DFT results

crystal	symmetry	system	functional	result	measured
FeAlO3	R32	-	r2SCAN+U	formation energy from the elements -2.5 eV/atom	-
WSeTe	P-6m2	-	r2SCAN+rVV10	theoretical smallest direct gap 0.760 eV	-
LiAg3Cl4	P-43m	(001) in-plane biaxial strain of -2%	GFN1-xTB (tight binding)	atomic volume 24 Å^3/atom	-
NdBi2O4Br	P4/mmm	-	r2SCAN	atomic volume 18 Å^3/atom	volume 17.78 Å³/atom (diffraction)
SiOI2	P21	-	PBE	atomic volume 43 Å^3/atom	-
Ge3O4F4	Cm	-	r2SCAN+rVV10	total magnetic moment per atom 0.0 Bohr magnetons per atom	-
rock-salt KCl	Fm-3m	-	PBEsol	Hill shear modulus 10.16 GPa; isotropic Young's modulus in the Voigt–Reuss–Hill (VRH) scheme 25.90 GPa; elastic stiffness constant C11 45.13 GPa; elastic stiffness constant C12 6.14 GPa; elastic stiffness constant C44 6.36 GPa	shear modulus 9.51 GPa (isotropic average of measured elastic constants), Young's modulus 25 GPa (cubic, 293 K, polycrystalline average calculated from single-crystal elastic data), C11 40.5 GPa (B1, single crystal, 298 K, adiabatic), C12 7.04 GPa (single crystal, 298 K), C44 6.2 GPa (rock-salt, single crystal, 293 K)
L12 ScPd3	Pm-3m	-	PBE	theoretical band gap Eg 0.0 eV	-
NiCoAc2O6	R-3	-	r2SCAN+U	volumetric mass density 9.26 g/cc; decomposition energy (negative if stable) -11 meV per atom	-
MnFeO3	Cc	-	r2SCAN+U	largest altermagnetic splitting between spin-up and spin-down bands 0.23 eV; mean altermagnetic band splitting 0.063 eV; energy of the lowest non-altermagnetic order relative to the lowest altermagnetic order 7.1 meV per magnetic atom	-
LiCrTi2O6	R3	-	r2SCAN	modulus of elasticity in shear 80 GPa; tensile modulus 206 GPa	-
Na2Au3Sn	R-3m	-	r2SCAN	total magnetic moment per atom 0.0 Bohr magnetons per atom	-
orthorhombic CaTiO3	Pnma	(100) surface, 8.2 Å film	PBEsol	theoretical smallest direct gap 2.276 eV	bulk CaTiO3 (orthorhombic perovskite, Pnma): smallest direct gap 3.5 eV (Gamma-Gamma, approximate)
hcp yttrium	P63/mmc	-	PBEsol	elastic stiffness constant C44 26.92 GPa; Poisson's ratio νH in the Hill approximation 0.236; longitudinal acoustic velocity (polycrystalline average) 4.076 km s⁻¹; polycrystalline transverse sound velocity 2.394 km s⁻¹; Debye temperature from elastic wave velocities 251.1 K	C44 24.31 GPa (hcp, single crystal, 300 K), Poisson's ratio 0.241 (275 K), longitudinal speed of sound 4.38 km/s, transverse speed of sound 2.52 km/s, Debye temperature 256 K (low temperature)
sodium-doped SnSe with a dopant concentration of 10^19 cm⁻³, grown at 700 °C and anion share 0.7	-	-	VASP (PBEsol with hybrid band edges)	log₁₀ of the free-hole density nh in cm⁻³ 19.45; log10 of the compensating charge concentration in cm⁻³ 15.77; solid solubility as log10(atoms/cm³) 20.34; chemical potential excess over saturation -0.468 eV	-
Rb2CuMoCl6	P-6m2	-	r2SCAN+rVV10	atomic volume 24 Å^3/atom	-